Simulation summary

Crystal	Symmetry	Case	experimental value	Functional	Remark	Result
AgAlSbS4	Imma	-	-	DFT (r2SCAN)	-	formation energy from the elements -0.6 eV per atom
ZrRh3(100) on a hexagonal CuAlO2(10-10) substrate	-	-	-	r2SCAN+rVV10	this method failed a lab check: work of separation	W_sep 2.22 J m-2
CuGaMo2O8	C2/c	-	-	r2SCAN shifted to the HSE06 gap	-	static refractive index n(0) 3.06; high-frequency dielectric constant 9.35; refractive index at a wavelength of 589 nm 3.48; long-wavelength Δn 0.443; birefringence Δn at 589 nm 0.966; lowest photon energy with direct absorption coefficient α_dir ≥ 1 μm⁻¹ 1.45 eV
La3Pd2CuAl3 intermetallic	P-62m	-	-	DFT (r2SCAN)	-	mean Bader atomic volume of lanthanum 22.2 Å^3; mean Bader atomic volume of palladium 25.9 Å^3; mean Bader atomic volume of copper 22.8 Å^3; mean Bader atomic volume of aluminum 18.5 Å^3
NaIn(BF4)2	P-3	-	-	DFT (r2SCAN)	-	electron density-of-states effective mass 1.1 mₑ; CB effective density of states at 300 K 3e+19 per cm³; energy distance from the lowest conduction band to the next 0.91 eV; mh* 5.7 mₑ; valence-band density-of-states effective mass 11 mₑ; effective density of states in the valence band at 300 K 9.5e+20 per cm³
HfTe3(001) contact on AcOCl(001)	-	-	-	r2SCAN+rVV10 with HSE06 band edges	this method failed a lab check: a barrier's change between two metals on one substrate	electron injection barrier 2.97 eV; hole injection barrier 2.73 eV
lanthanum arsenate (LaAsO4)	I41/a	As vacancy (VAs), in the growth regime where the defect forms most readily	-	r2SCAN with HSE06 band edges	further charges may be stable	defect formation energy at the valence band maximum (q = -3) 15.48 eV; defect formation energy at the valence band maximum (q = -4) 19.08 eV; defect formation energy at the valence band maximum (q = -5) 21.91 eV
Sc5Ge4	Pnma	-	-	DFT (r2SCAN)	-	rms atomic displacement of scandium per Cartesian direction at 0 K 0.047 Å; rms atomic displacement of germanium per Cartesian direction at 0 K 0.042 Å
A-type scandia	-	-	Sc2O3 (Ia-3): volume 11.96 Å³/atom (diffraction)	DFT (r2SCAN)	-	V/N 11 Å^3/atom
cupric fluoride (CuF2)	P42/mnm	-	CuF2 (P21/c): formation enthalpy -542.7 kJ/mol, or -1.875 eV/atom (298 K)	DFT-PBEsol	doubtful: it relaxed to a cell whose proportions differ from the given one's by over 8%	formation energy from the elements -1.5 eV per atom
Ir2PtNi	I-4m2	+1.5% biaxial strain in the (001) plane	-	WC	-	calculated band-gap energy 0.0 eV
thallium(I) trithiocarbonate (Tl2CS3)	C2/c	(110) face, Tl-terminated, with S beneath	-	r2SCAN+rVV10	-	change in distance of the outermost Tl atoms from the slab midplane on relaxation -0.12 Å
Li2MgHfO4	I-4m2	-	-	DFT (r2SCAN)	-	main component Vzz of the EFG tensor at Mg 0.80 ×10²¹ V/m²; ηQ(Mg) 0.00; Mg quadrupolar coupling constant CQ (absolute value) 3.83 MHz; highest NQR transition frequency for Mg 1.15 MHz; main component Vzz of the EFG tensor at Hf -18.9 ×10²¹ V/m²; ηQ(Hf) 0.00
Sn7S2Se2Te3	C2/m	in the Pb7S2Se2Te3 lattice	-	hybrid DFT (HSE06)	-	calculated lowest direct bandgap 0.239 eV
fcc copper	-	-	shear modulus 48 GPa (bulk), Young's modulus 117 GPa (bulk material), Poisson's ratio 0.33 (fcc, approximate), C11 168.4 GPa (single crystal, 300 K, adiabatic), C12 121.4 GPa (A1, single crystal, 298 K, adiabatic)	rVV10	-	rigidity modulus μ of the isotropic aggregate 49.0 GPa; polycrystalline Young's modulus E 132 GPa; isotropic Poisson ratio ν 0.343; single-crystal elastic constant C11 174 GPa; single-crystal elastic constant C12 123 GPa; single-crystal elastic constant C13 123 GPa
Pb2TmPaS6	R3	-	-	r2SCAN+rVV10	4f levels left out	distance to the convex hull 29 meV/atom; ρ_calc 6.33 g/cm³; ΔEf with SOC -1.415 eV per atom
MgMoN2(10-10)/Ag2SO4(001) heterostructure, lattice match 2	-	-	-	r2SCAN+rVV10 with HSE06 band edges	-	valence band step from Ag2SO4 to MgMoN2 2.58 eV; conduction band step from Ag2SO4 to MgMoN2 0.699 eV
ordered Ba0.75Ca0.25Se	Cmmm	-	-	r2SCAN+rVV10	-	bulk modulus 43 GPa
Ti2Ni4ZnAl	P-3m1	-3.6% uniaxial strain along [1-100], other dimensions held	-	hybrid DFT (HSE06)	-	calculated band-gap energy 0.0 eV
Cu2CdSnSe3S	Cm	interstitial H, in the growth that favours it most	-	r2SCAN with HSE06 band edges	-	formation energy for EF in the middle of the band gap 1.26 eV
YZnSn	P63/mmc	-	-	hybrid DFT (HSE06)	-	V/N 22 Å^3/atom
Fe2IrPd2Pt2 intermetallic	C2/m	-	-	DFT (r2SCAN)	-	elastic modulus c46 8.1 GPa
Sr2PN3	Cmce	p-type conduction	-	HSE06 + SOC	-	thermopower at 600 K for a doping level of 1e+18 cm⁻³ 650 μV/K; thermopower at 600 K for a doping level of 1e+19 cm⁻³ 453 μV/K; thermopower at 600 K for a doping level of 1e+20 cm⁻³ 263 μV/K; thermopower at 600 K for a doping level of 1e+21 cm⁻³ 106 μV/K
amorphous AlN	-	N vacancy, mean over sites	-	hybrid DFT (HSE06)	this method missed its lab check in oxides; a learned potential made the glass; only 3 of 6 sites gave a value	ε_vert(+1→0) − E_VBM 3.58 eV; EC − Et, vertical transition +1 → 0 0.02 eV; ε_vert(-1→0) − E_VBM 1.87 eV; EC − Et, vertical transition -1 → 0 1.61 eV
CuInTiTe3 (copper indium titanium telluride)	P21/m	-	-	r2SCAN+rVV10	-	main component Vzz of the EFG tensor at Cu 1.46 ×10²¹ V/m²; ηQ(Cu) 0.20; Cu quadrupolar coupling constant CQ (absolute value) 7.75 MHz; highest NQR transition frequency for Cu 3.90 MHz; main component Vzz of the EFG tensor at In 5.12 ×10²¹ V/m²; ηQ(In) 0.44
MgNi4Ge6 (magnesium nickel germanide)	I-42m	-	-	DFT (r2SCAN)	-	formation energy from the elements -0.1 eV per atom
Ni2O(BO3)	Pnma	-	-	r2SCAN+U	-	net spin moment 0.0 Bohr magnetons per atom
Ca4InGe4 (calcium indium germanide)	C2/c	-	-	DFT (r2SCAN)	-	intraband plasma frequency 1.79 eV; root-mean-square Fermi velocity 3.60 ×10⁵ m/s; λ × ρ0 58.1 ×10⁻¹⁶ Ω m²; plasma frequency along the direction where it is lowest 1.47 eV; maximum plasma frequency 2.24 eV; resistivity × MFP along the best axis 41.9 ×10⁻¹⁶ Ω m²
ZnSi2O5	P21	-	-	DFT (r2SCAN)	-	formation energy from the elements -2.7 eV per atom
La2YScS4 (lanthanum yttrium scandium sulfide)	P2/m	-	-	DFT (r2SCAN)	-	V/N 22 Å^3/atom
SrHfSi3O9	P-6c2	Nb replacing Hf (NbHf)	-	r2SCAN with HSE06 band edges	-	emission bandwidth at 300 K for hole capture by a center of charge 0 0.77 eV
Ti3GeO	Cmcm	-	-	DFT (r2SCAN)	-	energy relative to competing phases 6 meV/atom; electronic DOS g(EF) 0.46 per eV per atom